Computed values

Compound; Symmetry; System; Method; Remark; Result; experimental value
intermetallic LiGdPtSn; F-43m; -; r²SCAN; -; "shear elastic modulus 52.1 GPa; Young's modulus of elasticity 133 GPa; transverse contraction ratio 0.28; mass density 10.4 g cm⁻³; bulk modulus 99.6 GPa; A_U 0.37"; -
YScO3 (yttrium scandium oxide); R-3; -; r²SCAN; -; static dielectric constant κ 17; YScO3 (amorphous): static permittivity = 17 (film)
Sr3HfTiO7; I4mm; +1.5% biaxial strain in the (110) plane; PBE0; -; calculated electronic band gap 4.0 eV; -
LaRh2Si2 (lanthanum rhodium silicide); P4/nmm; -; r²SCAN; -; "bare intraband plasma frequency ħω_p 4.08 eV; smallest principal Drude plasma energy ħω_p 2.06 eV; lowest plasmon energy 16.12 eV; negative of the ratio of the real to the imaginary part of the permittivity at 633 nm 0.16; solar-weighted absorptance of an optically thick sample 43 %; daylight transmittance of a 10 nm film 36 %"; -
TiB2 contact to c-BN(110); -; -; r2SCAN with HSE06 band edges; this method failed its lab check; "Φ_Bn 3.17 eV; Φ_Bp 2.61 eV"; -
intermetallic BaPd4Ga4; I4/m; -; r²SCAN; -; calculated electronic band gap 0.0 eV; -
Cr3Ga on Ge(001); -; -; r²SCAN; -; specific interface energy γ_i 1.80 J/m^2; -
intermetallic Nb2FeNi3; P63/mmc; -; r2SCAN+SOC; -; net spin magnetization 0.61 T; -
Fd-3m ZnGa2O4(100) on I-42d ZnSnP2(100); -; -; r2SCAN+rVV10; -; d_min (film–substrate) 1.89 Å; -
CdSe (cadmium selenide); Pmmn; -; r2SCAN+rVV10; -; atomic volume 31 Å3/atom; CdSe (P63mc): volume = 28.05 Å³/atom (diffraction)
half-Heusler ScRhTe; -; -; HSE06+SOC; -; "intrinsic carrier concentration n_i at T = 600 K 7e+15 cm^-3; intrinsic carrier concentration n_i at T = 900 K 3e+17 cm^-3"; -
Bi4SiSe8; F-43m; -; SevenNet-0 (machine-learned potential); -; "Hill-averaged shear modulus G_H 3.95 GPa; isotropic Young's modulus in the Voigt–Reuss–Hill (VRH) scheme 11.26 GPa; C11 29.30 GPa; C12 22.45 GPa; C44 4.35 GPa; ν_VRH 0.424"; -
Sr2O(CN2); R-3m; N self-interstitial; r2SCAN with HSE06 band edges; -; "(+/0) donor level above the valence band 1.51 eV; (+/0) donor level below the conduction band 3.40 eV; (0/-) acceptor level above the valence band 2.17 eV; (0/-) acceptor level below the conduction band 2.74 eV"; -
Ba2MgAlTe5 (barium magnesium aluminum telluride); Cmc21; -; r2SCAN+rVV10; -; "magnitude of C_Q(Al) 3.18 MHz; highest pure quadrupole resonance frequency of aluminum 0.933 MHz"; -
C6H13Cl2NO; P-1; -; r2SCAN+rVV10; -; "E_hull 175 meV atom⁻¹; cohesive energy E_c 4.08 eV per atom; mass density 1.47 g cm⁻³"; -
AgCrSe2 (silver chromium selenide); R3m; -; r2SCAN+rVV10; -; calculated electronic band gap 0.8 eV; band gap = 0.5 eV (ordered layered phase, single crystal, optical conductivity from reflectivity)
Ba4GeAs4; P42/nmc; -; r2SCAN+rVV10; -; "electron occupation of the 5p subshell per barium atom 6.0; occupied Ba 5p band centre relative to the VBM -13.26 eV; electron occupation of the 4s subshell per germanium atom 1.3; occupied Ge 4s band centre relative to the VBM -9.16 eV; electron occupation of the 4p subshell per germanium atom 2.6; electron occupation of the 4s subshell per arsenic atom 1.7"; -
intermetallic V2Mn4Al3; P-3m1; -; r²SCAN; -; "largest site-resolved magnetic moment 3.28 μ_B; volume magnetization μ_0M 0.00 T; unsigned degree of spin polarisation at E_F 0.00 %"; -
Pt3In; I4/mmm; +2.4% uniaxial strain along [110]; LDA; -; "density of states within about 0.2 eV of the Fermi energy 0.841 states/eV per atom; average v_F 3.332 10⁵ m/s; elastic strain energy 3.439 meV atom⁻¹; tension-positive uniaxial stress 2.571 GPa"; -
K2TlPBr6; R-3; -; PBEsol; without LO-TO splitting; highest phonon wavenumber at q = 0 (without LO–TO splitting) 239 cm⁻¹; -
Ba6Mn5O15 (barium manganese oxide); R32; -; r2SCAN+U; -; "electron effective mass in the ab plane 4.5 m₀; electron effective mass along [001] 2.0 m₀"; -
P63/m LaBr3(10-10) on F-43m BN(111)B; -; -; r2SCAN+rVV10 with HSE06 band edges; -; "VBO (LaBr3 − BN) -2.23 eV; CBO (LaBr3 − BN) -3.62 eV"; -
RbAgFeF6 (rubidium silver iron fluoride); Pnma; -; r2SCAN+U; -; "largest site-resolved magnetic moment 4.05 μ_B; volume magnetization μ_0M 0.00 T; magnetic energy difference ΔE = E_other − E_FM (lowest-energy other order) -38 meV per magnetic atom"; -
intermetallic Ba3Mg8Ag3; Immm; -; r²SCAN; -; atomic volume 29 Å3/atom; -